DFT results

PET-OMAD-S (machine-learned potential) predicts that TiB2 (P6/mmm) (on the lattice of MgB2) has an elastic tensor component C$_{44}$ of 150.0 GPa, a Poisson's ratio (Hill) of 0.094, a polycrystalline longitudinal sound velocity of 10.01 km/s, an aggregate shear-wave velocity V$_S$ of 6.699 km/s and an elastic-constant Debye temperature T$_D$ of 1030 K. Measurements on unstrained TiB2 (AlB2 type, P6/mmm) find a Poisson's ratio of 0.11. Measurements on unstrained TiB2 (P6/mmm) find a C44 of 250 GPa (single crystal), a longitudinal speed of sound of 10.85 km/s (ceramic, ultrasonic), a transverse speed of sound of 7.3 km/s (ceramic, about 1% porous, ultrasonic) and a Debye temperature of 820 K (calorimetric, low temperature, acoustic modes only convention, low-temperature heat capacity). AM05 predicts that fcc Ir has an elastic tensor component C$_{44}$ of 292.3 GPa, a directionally averaged bare plasma frequency of 10.83 eV, a ρ$_{0λ}$ averaged over transport directions of 3.641 10⁻¹⁶ Ω m², a Poisson's ratio (Hill) of 0.237, a polycrystalline longitudinal sound velocity of 5.632 km/s and an aggregate shear-wave velocity V$_S$ of 3.308 km/s. In the lab, it shows a C44 of 256 GPa (fcc, 298 K), a Poisson's ratio of 0.26 (fcc, 293 K), a longitudinal speed of sound of 5380 m/s (fcc, 293 K) and a transverse speed of sound of 3.29 km/s (polycrystal). In the lab, Ir (Fm-3m) shows a product of resistivity and mean free path of 3.8 10⁻¹⁶ Ω m² (film, 295 K, by Fuchs' model, Fuchs-Sondheimer fit of resistivity against thickness). PET-OMAD-S (machine-learned potential) predicts that ordered AlP$_{0.5}$As$_{0.5}$ (R3m) has an elastic tensor component C$_{44}$ of 33.79 GPa, a Poisson's ratio (Hill) of 0.281, a Vickers hardness (empirical model) of 5.831 GPa, a polycrystalline longitudinal sound velocity of 6.429 km/s, an aggregate shear-wave velocity V$_S$ of 3.548 km/s and an elastic-constant Debye temperature T$_D$ of 422.4 K. DFT (LDA) gives RbO$_2$ (I4/mmm) an elastic tensor component C$_{44}$ of -1.86 GPa.